Compound & Symmetry & Case & experiment & Theory & Remark & Result \\
\hline
ordered In$_{0.5}$Al$_{0.5}$N & I-42d & substitutional Si on the Al site & - & HSE06 hybrid DFT & - & (+/0) defect level above the top of the valence band 2.51 eV; (+/0) defect level below the bottom of the conduction band 0.03 eV \\
KBr7 & Cmcm & - & - & r²SCAN+rVV10 & - & hole DOS mass m$_{dh}$ 2.0 mₑ; valence band effective density of states N$_v$ at 300 K 6.9e+19 cm⁻³; splitting of the top two valence bands 0.00 eV \\
Ra3Y2Cu2PtO10 & C2/m & - & - & r²SCAN+U & - & minimum Cu–O interatomic distance 1.97 angstrom; minimum Pt–O interatomic distance 2.01 angstrom; minimum Y–O interatomic distance 2.28 angstrom; minimum Ra–O interatomic distance 2.58 angstrom \\
Ge$_4$SiSe$_6$ & Cc & substitutional Ga on the Ge site & - & r²SCAN+rVV10, against HSE06's band edges & - & energy separation between the deepest defect level and the nearest band edge 0.61 eV; donor transition level below the conduction band minimum 1.08 eV; dopant acceptor ionization energy E$_A$ − E$_V$ 0.61 eV \\
rhombohedral bismuth selenide (0001) on top of trigonal tin diselenide (0001) & - & - & - & r²SCAN+rVV10 & - & work of separation W$_{sep}$ 0.22 J/m^2; shortest interfacial contact distance 3.42 angstrom; interface dipole potential step ΔV -0.01 eV \\
In$_3$Ga$_4$BN$_8$ & P3m1 & - & - & PET-OMAD-S (machine-learned potential) & without LO-TO splitting & highest phonon wavenumber at q = 0 (without LO–TO splitting) 1100 cm-1 \\
Na2LaYO4 & P2/m & - & - & r2SCAN meta-GGA & - & electron density-of-states effective mass 0.75 mₑ; effective conduction band density of states (300 K) 1.6e+19 cm⁻³; energy separation to the next conduction band 0.18 eV; hole effective mass m$_h$* 1.6 mₑ; hole DOS mass m$_{dh}$ 2.2 mₑ; valence band effective density of states N$_v$ at 300 K 8.1e+19 cm⁻³ \\
SrZnF$_4$ & I4$_1$/a & holes in the valence band & - & r²SCAN + spin-orbit coupling & The holes are so heavy that they may hop rather than move in bands, which the calculation assumes & S (600 K, doping 1e+18 cm⁻³) 857 μV K⁻¹; S (600 K, doping 1e+19 cm⁻³) 659 μV K⁻¹; S (600 K, doping 1e+20 cm⁻³) 461 μV K⁻¹; S (600 K, doping 1e+21 cm⁻³) 263 μV K⁻¹ \\
Sc6Sb3As2Te & C2/m & - & - & r2SCAN meta-GGA & - & worst-axis ρ$_{0λ}$ 43.7 ×10⁻¹⁶ Ω m² \\
Al$_2$Ge$_2$O$_7$ & C2/c & Al self-interstitial & - & HSE06 hybrid DFT & further charges may be stable & (3+/+) defect level above the top of the valence band 3.49 eV; (3+/+) defect level below the bottom of the conduction band 2.13 eV; (+/0) defect level above the top of the valence band 5.52 eV; (+/0) defect level below the bottom of the conduction band 0.10 eV \\
orthorhombic zirconium digermanide (021)/rhombohedral RbLaSe$_2$(0001) & - & - & - & r²SCAN+rVV10 with HSE06 band edges & this method failed a lab check: a barrier's change between two metals on one substrate & Φ$_{Bn}$ 2.72 eV; Φ$_{Bp}$ 0.15 eV \\
cristobalite-type aluminium orthophosphate & I-4 & - & AlPO4 (P3121): volume = 12.86 Å³/atom (diffraction) & r²SCAN+rVV10 & - & volume per atom 15 Å3/atom \\
Na$_2$Mn$_2$(C$_2$O$_4$)$_3$·2H$_2$O & P2$_1$/c & - & - & r²SCAN+U+rVV10 & - & electron density-of-states effective mass 19 mₑ; effective conduction band density of states (300 K) 2.1e+21 cm⁻³; CB1–CB2 separation within the CBM spin channel 0.00 eV; hole DOS mass m$_{dh}$ 20 mₑ; valence band effective density of states N$_v$ at 300 K 2.3e+21 cm⁻³; energy separation to the next valence band of the same spin 0.00 eV \\
ZrNbC & P3m1 & superlattice period 1 + 1 & - & HSE06 hybrid DFT & - & calculated E$_g$ 0.0 eV \\
YGaSi & Cmcm & - & - & r2SCAN meta-GGA & - & formation energy per atom -0.6 eV per atom \\
ZrV2TaN4 & P2/m & - & - & HSE06 hybrid DFT & - & electronic DOS in a window of about ±0.2 eV centered on the Fermi energy 0.182 states/eV per atom; degree of spin polarisation around E$_F$ -31.85 %; largest local spin magnetic moment μ$_{spin}$ 2.014 Bohr magnetons \\